DFT-LDA run on scandium bismuth iron oxide (ScBiFe2O6) (R3), spins ferromagnetic finished: a-axis length = 5.222 Å, c = 13.40 Å, crystallographic density D_x = 7.265 g cm⁻³, average nearest-neighbor distance = 1.963 Å
r²SCAN, averaged at 300 K run on Ca2ZnN2 (I4/mmm) finished: average hole effective mass = 1.08 m_0
DFT (r2SCAN) run on intermetallic MnRhIr (P4/mmm) finished: atomic volume = 13.8 Å3/atom
DFT (r2SCAN) run on nickel copper beryllium silicide (Ni7Cu2Be3Si2) (R-3m) finished: computed band gap = 0.00 eV
r²SCAN+rVV10 run on PbHgF6 (R-3) finished: atomic volume = 15.3 Å3/atom
r²SCAN+rVV10 with independent particles and r²SCAN+rVV10's gap, where absorption reaches 1 per μm run on lithium magnesium antimonide (LiMgSb) (P6_3mc) (remark: by direct transitions alone, 0.69 eV above the indirect gap) finished: photon energy at α = 1 × 10⁴ cm⁻¹ = 2.14 eV
r²SCAN+rVV10 run on OF2 (Aea2), no spin finished: atomic volume = 13.9 Å3/atom
r²SCAN, of the electrons alone, at long wavelengths run on LiBa(CO3)F (P-6) finished: RI = 1.614, birefringence Δn = 0.095
r²SCAN+rVV10 run on manganese chromium oxide (MnCrO4) (P2_1/c) finished: maximum on-site magnetic moment = 2.43 Bohr magnetons, μ_0M_s = 0.00 T, energy by which FM order is favored over the best competing order = -1 meV per magnetic atom [expt.: Mn0.5Cr0.5O2 (alloy, orthorhombically distorted rutile, CaCl2 type, Pnnm): saturation moment per atom 0.107 μB]
PET-OMAD-S (machine-learned potential) run on niobium arsenide (NbAs) (I4_1md), at 5 GPa (remark: without LO-TO splitting) finished: top zone-centre optical mode = 289 cm⁻¹ [expt.: NbAs (I41md): highest zone-centre phonon 268 cm⁻¹ (at room temperature, by Raman spectroscopy, on a single crystal)]
r²SCAN+U run on calcium manganese scandium oxide (Ca3Mn4Sc2O11) (C2/m) finished: maximum on-site magnetic moment = 4.15 Bohr magnetons, μ_0M_s = 0.00 T, energy by which FM order is favored over the best competing order = -13 meV per magnetic atom
DFT (r2SCAN) run on lithium barium nitride (Li4BaN2) (Pmmm) finished: crystallographic density D_x = 3.07 g cm⁻³, energy relative to the most stable decomposition products = 19 meV per atom, cohesive energy = 3.03 eV/atom
LDA+U run on VCrO2Cl2 (Pmm2), free-standing 2D crystal, 2 layers finished: cleavage energy = 0.19 J/m^2
DFT (r2SCAN) run on intermetallic LaIn3 (Pm-3m) finished: electron-phonon coupling parameter = 0.595, electron mean free path at room temperature = 7.705 nm [expt.: electron–phonon coupling constant 0.44 (by McMillan's formula, from Tc and heat capacity)]
r²SCAN+rVV10 run on potassium palladium phosphide (KPd2P2) (P4/mmm), no spin finished: atomic volume = 17.5 Å3/atom
r²SCAN+rVV10 run on lanthanum silver oxide (LaAgO2) (R-3m) finished: crystallographic density D_x = 6.02 g cm⁻³, energy relative to the most stable decomposition products = 63 meV per atom, cohesive energy = 5.65 eV/atom
r²SCAN+rVV10 run on intermetallic LuIn3 (Pm-3m) finished: computed band gap = 0.00 eV [expt.: band gap 0 eV (AuCu3 type, a metal, no gap)]
DFT (r2SCAN) run on double perovskite Ba2ScSbO6 finished: total magnetic moment per atom = 0.00 Bohr magnetons per atom
hybrid DFT (HSE06) run on copper tantalum sulfide (CuTaS3) (Pnma) finished: computed smallest direct gap = 1.04 eV [expt.: optical gap 1.0 eV (roughly, at an unstated temperature, by diffuse reflectance, on a powder)]
DFT (r2SCAN) run on lithium ruthenium chloride (LiRu2Cl6) (P-31m) finished: E_f = -0.98 eV/atom
DFT-LDA run on potassium lithium antimonide (KLi2Sb) (Fm-3m) finished: hole effective mass m_h* harmonically averaged over directions = 0.221 m_0
DFT-LDA run on intermetallic NiRhAl2 (P4/mmm) (remark: without LO-TO splitting) finished: top zone-centre optical mode = 421 cm⁻¹
DFT (PBEsol) run on β-cristobalite SiO2 (I-42d), -1.5% biaxial strain in the (110) plane finished: bulk elastic modulus = 25 GPa [expt.: unstrained SiO2 (rutile type, P42/mnm): bulk modulus 313 GPa (single crystal, single-crystal XRD compression)]
DFT (r2SCAN) run on NdMnCoSiC (C2/m) finished: bulk elastic modulus = 125 GPa